crystal; space group; case; functional; remark; result; experimental value
AlCrF₆; Fm3̄m; -; HSE06; -; largest sphere-integrated Cr moment magnitude 2.42 μB; -
tetratin triphosphide; R3̄m; -; PBEsol + SOC; -; "ħΩ_p 5.0 eV; v_F,rms 0.87 ×10⁶ m/s; density of states at the Fermi level for both spins 0.29 per eV per atom; electron–phonon coupling constant λ 0.43; transport electron-phonon coupling constant 0.42; energy below which phonons contribute 50% of the transport coupling constant λ_tr 23 meV"; -
Mg2In2Ga15; R-3m; -; r2SCAN; -; "size of the In NMR quadrupolar coupling C_Q 75.2 MHz; highest ν_NQR(In) 12.5 MHz"; -
Sb2SeS3; Cm; -; r2SCAN+rVV10; doubtful: it includes the strain energy of another functional's geometry; energy relative to the composition-weighted average of SbSe₂ and SbS₂ in their C2/m forms -2.544 meV/atom; -
Mg5Rh2Pd; Pbam; -; r2SCAN; -; "rhodium 4d density of states at the Fermi energy per eV per rhodium atom 0.69; palladium 4d density of states at the Fermi energy per eV per palladium atom 0.16"; -
MgTiIrGa; F4̄3m; -; r2SCAN; -; "R(450 nm) 52 %; R(550 nm) 46 %; R(633 nm) 62 %; R(650 nm) 63 %"; -
Na₂BaS₂; P3̄m1; -; r2SCAN+rVV10; -; electron effective mass 0.68 m_0; -
K₂Na₂Eu₄Ta₂O₁₃; C2/c; -; r2SCAN; -; "size of the spin moment per europium atom with spin-orbit interaction included 5.96 μB; total spin moment (SOC included) 23.91 μB per formula unit"; -
LiAgHfSe₃; P2₁/m; -; HSE06; -; calculated energy band gap 1.80 eV; -
La3In7; Cmmm; -; r2SCAN; -; "width of the photon-energy range with hyperbolic dispersion 0.00 eV; mean imaginary dielectric constant ε₂ due to interband transitions at wavelengths of 800 to 2500 nm 60"; -
Ba2Cu2NiF12; P-1; at 600 K; r2SCAN+U; -; "a-axis phonon thermal conductivity κ_ph 1.2 W m-1 K-1; lattice thermal conductivity along the b axis 1.2 W m-1 K-1; lattice thermal conductivity κ_l in the c direction 1.0 W m-1 K-1"; -
SnGe2N4; Imma; +1.5% biaxial strain in the (010) plane; r2SCAN; -; "lattice parameter a 6.092 Å; unit-cell parameter b 6.005 Å; lattice constant c 8.618 Å; mass per unit volume 6.742 g/cc; average nearest-neighbor distance 1.976 Å; shortest bond length from N to its first coordination sphere 1.908 Å"; -
Ba₂Ni₂Zn; R3̄m; -; r2SCAN+rVV10; -; "mean Bader charge on barium atoms 0.70 e; mean Bader charge on nickel atoms -0.59 e; mean Bader charge on zinc atoms -0.17 e"; -
FePt₄Zn; P4/mmm; -1.5% biaxial strain in the (001) plane; PBEsol; -; "lattice parameter a 2.704 Å; lattice constant c 11.46 Å; mass per unit volume 17.88 g/cc; average nearest-neighbor distance 2.640 Å; shortest bond length from Zn to its first coordination sphere 2.658 Å; longest center-to-vertex distance in the Zn coordination polyhedron 2.704 Å"; -
Fe2TiSi; P4/mmm; -; r2SCAN; -; "V_zz(Fe) -2.05 ×10²¹ V/m²; asymmetry parameter of the electric field gradient at Fe 0.95; V_zz(Ti) -2.31 ×10²¹ V/m²; asymmetry parameter of the electric field gradient at Ti 0.00; size of the Ti NMR quadrupolar coupling C_Q 13.8 MHz; highest ν_NQR(Ti) 2.96 MHz"; -
TbPt2Si; Pnma; -; r2SCAN; -; mean imaginary dielectric constant ε₂ due to interband transitions at wavelengths of 800 to 2500 nm 26; -
BaPt₂GaGe; P4/nmm; -; r2SCAN; -; "imaginary part of the interband dielectric function at 0.5 eV 66; imaginary part of the interband dielectric function at 0.75 eV 40; imaginary part of the interband dielectric function at 1 eV 29; imaginary part of the interband dielectric function at 1.25 eV 25; imaginary part of the interband dielectric function at 1.5 eV 19; imaginary part of the interband dielectric function at 2 eV 11"; -
Rb₂EuBr₅; Pnma; -; r2SCAN+rVV10; -; "energy above the ground-state hull 0.0 meV/atom; E_coh per atom 3.41 eV per atom; mass per unit volume 4.52 g/cc"; -
YV₂Ge₂; I4/mmm; -; PET-OMat-S (machine-learned potential); -; "c44 83.26 GPa; isotropic Poisson ratio (VRH) 0.310"; -
LaZn3Si; P4mm; -; HSE06; -; electronic DOS in a window of about ±0.2 eV centered on the Fermi energy 0.245 states/eV per atom; -
Ba₂Cu₂S₃; C2/m; -; r2SCAN+rVV10; -; "m_h at 8° to [100] 0.95 m_0; hole effective mass along the b axis 1.0 m_0; hole effective mass at 8° from the c* axis 7.7 m_0"; -
K2Hg3Ge2S8; C2; electrons; r2SCAN + SOC; -; "Seebeck coefficient α for a doping density of 1e+18/cm³ at 300 K -387 μV/K; Seebeck coefficient α for a doping density of 1e+19/cm³ at 300 K -198 μV/K; Seebeck coefficient α for a doping density of 1e+20/cm³ at 300 K -62 μV/K"; -
non-crystalline Si-Zr-O-N (cation ratio Si:Zr = 94:6, N/(N+O) = 0.93); -; -; r2SCAN+rVV10; a learned potential made the glass; "mass density ρ_m 3.235 g/cc; Young's modulus (Y) 252.767 GPa; mean cation coordination number 4.133; average bond length d_avg 1.779 Å; ΔE_f -1.245 eV per atom"; -
potassium amide; P2₁/m; -; r2SCAN+rVV10; -; compression modulus 21 GPa; -
Ca3Ag2Au2; Cmmm; -; r2SCAN; -; "number of electrons in occupied 4d states per Ag atom 9.9; occupied Ag 4d band center relative to the Fermi level -4.82 eV; number of electrons in occupied 5d states per Au atom 9.8; occupied Au 5d band center relative to the Fermi level -4.87 eV"; -
TiZnCd₂; P4/mmm; -; r2SCAN; doubtful: a missing or small moment may come from starting with too little spin, or none; "electronic DOS in a window of about ±0.2 eV centered on the Fermi energy 0.858 states/eV per atom; Fermi-surface average of v_F 3.452 10⁵ m/s"; -
wurtzite HgSe; P63mc; -; r2SCAN+rVV10; -; cell volume per atom 29.0 Å3/atom; HgSe (F-43m): volume 28.15 Å³/atom (diffraction)
AgScSe2; P212121; at 300 K; r2SCAN; -; "cutoff frequency for 50% of the phonon heat transport 31 cm^-1; cutoff frequency for 90% of the phonon heat transport 211 cm^-1"; -
HfTaMn4; P-3m1; -; r2SCAN; -; "hafnium 5d density of states at the Fermi energy per eV per hafnium atom 0.49; tantalum 5d density of states at the Fermi energy per eV per tantalum atom 0.94; manganese 3d density of states at the Fermi energy per eV per manganese atom 0.45"; -
Mo2FeB2; P4/mbm; -; r2SCAN; -; "Mo c-axis RMS displacement at 298 K 0.046 Å; √⟨u_⊥c²⟩ of Mo at 298 K 0.047 Å; Fe c-axis RMS displacement at 298 K 0.065 Å; √⟨u_⊥c²⟩ of Fe at 298 K 0.052 Å; B c-axis RMS displacement at 298 K 0.060 Å; √⟨u_⊥c²⟩ of B at 298 K 0.065 Å"; -
C₁₈H₁₆N₂S₄; P2₁/c; -; r2SCAN+rVV10 shifted to the HSE06 gap; -; "direct absorption edge (α = 1 μm⁻¹) 4.16 eV; calculated absorption edge offset above E_g 0.05 eV; direct absorption edge (α = 10 μm⁻¹) 4.17 eV; direct optical absorption coefficient α at λ = 589 nm 0.00 per μm; η_max of an ideal 0.5 μm thick solar cell (direct transitions only) 0.0 %"; -
Ba₂ZnMg; Imm2; on the lattice of Ba2ZnAl; HSE06; doubtful; electronic DOS in a window of about ±0.2 eV centered on the Fermi energy 0.892 states/eV per atom; -